{"formula": "La2Rh5B4 (Fmmm, Z = 4)", "source": "measured", "cell volume V [Å³]": 623.3}
{"formula": "Co (Fm-3m, 4 atoms per cell, diffraction)", "source": "measured", "cell volume V [Å³]": 44.66}